Reported measurements

Measurements on YPO4 (I41/amd, Z = 4, diffraction) yield a unit cell volume of 285 Å³.
Measurements on Na5LuW4O16 (I41/a, Z = 4, diffraction) yield a unit cell volume of 1460 Å³.